| Crystal | Space group | Method | Remark | Result | experimental value |
|---|---|---|---|---|---|
| CuMo2SbO8 | C2/c, no. 15 | HSE06+SOC | - | undoped conductivity over relaxation time (900 K) 0.0012 ×10¹⁸ per Ω m s | - |
| CrIr5 | P-62m, no. 189 | r2SCAN | - | magnetic moment 0.00 μB/atom | - |
| KAuH2F8 | C2/m, no. 12 | HSE06 | - | calculated least direct gap 4.38 eV; calculated band gap with spin-orbit coupling 4.37 eV; calculated least direct gap with spin-orbit coupling 4.37 eV | - |
| Ba2ScHfO6 | Fm-3m, no. 225 | PBEsol | - | formation energy -3.17 eV/atom | - |
| BiPS4 | P21/c, no. 14 | HSE06 | - | calculated least direct gap 2.81 eV; calculated band gap with spin-orbit coupling 2.32 eV; calculated least direct gap with spin-orbit coupling 2.38 eV | - |
| TlNiCl3 | P63/mmc, no. 194 | r²SCAN+U | - | energy above hull 0.0 meV/atom; density 5.08 g/cm³; formation energy with spin-orbit coupling -1.067 eV/atom | - |
| Cs4ZrO4 | P21/c | r²SCAN+rVV10 | - | rms displacement along one axis at 0 K (Cs) 0.048 Å; rms displacement along one axis at 0 K (Zr) 0.041 Å; rms displacement along one axis at 0 K (O) 0.074 Å | - |
| Sr5VN5 | Pbcm, no. 57 | r2SCAN | - | elastic constant (C44) 41.3 GPa; elastic constant (C55) 43.8 GPa; elastic constant (C66) 39.1 GPa | - |
| MgPd3Sn3 | R-3, no. 148 | r2SCAN | - | mean Bader charge (Mg) 1.59 e; mean Bader charge (Pd) -0.93 e; mean Bader charge (Sn) 0.40 e | - |
| ordered Si0.875Ge0.125 | I-42m, no. 121 | PBEsol | - | lowest optical phonon at the zone centre (negative if imaginary) 121.2 cm⁻¹; mean lattice thermal conductivity at 300 K 48.91 W/(m K); lattice thermal conductivity across the c axis at 300 K 50.13 W/(m K); lattice thermal conductivity along the c axis at 300 K 46.48 W/(m K); mean lattice thermal conductivity at 300 K with a single isotope of each element 52.96 W/(m K) | - |
| ScS(100)/CoGe2(110) junction | - | r²SCAN+rVV10 | - | shortest distance across 2.19 Å; contact potential -1.82 eV | - |
| rock-salt PbSe | Fm-3m, no. 225 | AM05 | - | bulk modulus 52 GPa | bulk modulus 54.1 GPa |
| CsAlSbH | R3m, no. 160 | r²SCAN+rVV10 | - | volume 28.9 Å³/atom | - |
| Cu3RhF8 | P1, no. 1 | r²SCAN+U | - | formation energy -1.68 eV/atom | - |
| Pb4SSe2Te | R3m | vdW-DF-C09 | - | calculated smallest direct gap 0.513 eV | - |
| V12Al3Sn | Pmmm, no. 47 | r2SCAN | - | states at Fermi level with spin-orbit coupling 1.04 per eV per atom | - |
| CsScPuBr6 | P312, no. 149 | r²SCAN+U | - | magnetic moment 0.67 μB/atom | - |
| TiGe2 contact on InAlAs2(110) | - | r²SCAN with HSE06 band edges | this method failed a lab check: a barrier's change between two contacts on one III–V crystal; this method failed a lab check: a barrier's change between two nitrides or other such compounds on Si or Ge | electron barrier 0.548 eV; hole barrier 0.812 eV | - |
| vertical MoSTe/Mo0.25W0.75Te2 heterostructure of monolayers | - | r²SCAN+rVV10 with HSE06 band edges | this method failed a lab check: barrier for holes | hole barrier from the lower sheet into the upper -0.0532 eV | - |
| orthorhombic perovskite HoGaO3 | - | r²SCAN shifted to the HSE06 gap | 4f levels left out | onset of direct absorption at 1 per μm 5.86 eV; calculated onset above band gap 0.05 eV; onset of direct absorption at 10 per μm 6.42 eV; direct absorption at 589 nm 0.00 per μm; efficiency of an ideal solar cell 0.5 μm thick by direct absorption 0.0 % | - |
| CsCaErCl6 | P312 | r²SCAN+rVV10 | - | electron effective mass 4.10 m_e | - |
| Er2Cu2Pb | P4/mbm, no. 127 | r2SCAN | - | shear modulus 42 GPa; Young's modulus 107 GPa | - |
| Pd3Au2In2 | R-3m | r2SCAN | - | mean interband ε2 from 800 to 2500 nm 24 | - |
| BaPdTe2 | I-4m2, no. 119 | PBEsol | - | bulk modulus 56 GPa | - |